DFT results

compound	space group	case	method	remark	top zone-centre optical mode [cm⁻¹]	measured
InAl(BO3)2	R-3, rhombohedral	-	r²SCAN	without LO-TO splitting	1258	-
Rb2K2Sr3CaSb4	Fmm2, orthorhombic	-	PBEsol	without LO-TO splitting	184	-
zinc-blende SrO	F-43m	-	PBEsol	without LO-TO splitting	329	SrO (Fm-3m): highest zone-centre phonon 224 cm⁻¹
Zr(SeO3)2	P2_1/c, monoclinic	-	r²SCAN	without LO-TO splitting	929	-
Hf6CNO	P312, trigonal	uniaxially strained by -3% along [1-100]	r²SCAN	without LO-TO splitting	621	-
NbMo4Si	Amm2, orthorhombic	uniaxially strained by +2% along [001]	PBEsol	without LO-TO splitting	318	-
GeS2	P3121	+0.75% biaxial strain in the (0001) plane	PBEsol	without LO-TO splitting	393	-
In3AlP4	R3m, rhombohedral	strained +0.75% in shear between [11-20] and [0001]	r²SCAN	without LO-TO splitting	437	-
Zn2In3AlO8	R-3m, rhombohedral	-	PET-OMAD-S (machine-learned potential)	without LO-TO splitting	612	-
BaSrZnN2	I4mm	-	r²SCAN	without LO-TO splitting	668	-
AgMn2SnSe4	I-42m, tetragonal	-	r2SCAN+rVV10	has imaginary modes; without LO-TO splitting	212	-
TiIrRhGa	F-43m, cubic	-	MACE-MPA-0 (machine-learned potential)	without LO-TO splitting	227	-
Sr4BiAsO	I4mm, tetragonal	-	r2SCAN+rVV10	without LO-TO splitting	320	-
CaZnGe	P4/nmm, tetragonal	-	HSE06	without LO-TO splitting	206	-
VMo	Imma, orthorhombic	lattice parameters set to NbMo values	r²SCAN	without LO-TO splitting	205	-
Nb2PtPd	I4/mmm, tetragonal	-	HSE06	without LO-TO splitting	245	-
VB2	R-3m, rhombohedral	+1.6% [0001] uniaxial strain, lateral dimensions fixed	HSE06	without LO-TO splitting	994	-
CaBi2ZrO6	R3	at 6 GPa	r²SCAN	without LO-TO splitting	672	-
W3VSe4Te4	Pmm2, orthorhombic	-	rVV10	without LO-TO splitting	292	-
CaAg	Cmcm, orthorhombic	-	r²SCAN	without LO-TO splitting	178	-
Zn2WO4	C2/c, monoclinic	-	r2SCAN+U	without LO-TO splitting	877	-
CuAu-ordered CuInS2	-	-	PBEsol	without LO-TO splitting	304	CuInS2 (I-42d): highest zone-centre phonon 328 cm⁻¹ (infrared spectroscopy)
Rb2KAu3Bi2	R-3m	at 1 GPa	PBEsol	without LO-TO splitting	163	-
SeOF2	Pca2_1, orthorhombic	pressurized to 8 GPa	PET-OMAD-S+D3(BJ) (machine-learned potential)	without LO-TO splitting	844	-